Calculated properties

## orthorhombic Ba2YInSe5 (Cmc21, #36)
r²SCAN + SOC results
900 K thermoelectric power (TEP) without doping: -614 uV/K

## monoclinic V2Mo2C3 (C2/m, #12)
DFT (r2SCAN) results
computed band gap Eg: 0.00 eV

## wurtzite-derived Zn2PN3
a hybrid's calculation of manganese's light (HSE06 ΔSCF on r²SCAN+U's structure, scaled to measurement) results
Mn²⁺ emission energy: 1.878 eV

## cubic V3Ni2Si (Fd-3m, #227)
DFT (r2SCAN) results
bulk modulus: 199 GPa

## CoGa3 on InP(001)
DFT (r2SCAN) results
interface energy: 0.81 J/m²

## rhombohedral Fe3Rh5Si2 (R-3m, #166)
DFT (r2SCAN) results
ρ_calc: 9.46 g/cc
formation energy ΔEcp relative to the most competing phases: 67 meV per atom
E_coh: 5.52 eV/atom
DOS at EF: 0.82 per eV per atom

## cubic Mg3IrO6 (Ia-3, #206)
hybrid DFT (HSE06) results
computed band gap Eg: 1.94 eV

## triclinic C5H12CuIN2S (P-1, #2)
r²SCAN+rVV10 results
minimum hydrogen–carbon bond distance d_min: 1.09 Å
minimum nitrogen–carbon bond distance d_min: 1.17 Å
minimum carbon–sulfur bond distance d_min: 1.65 Å
minimum nitrogen–copper bond distance d_min: 1.92 Å
minimum copper–iodine bond distance d_min: 2.62 Å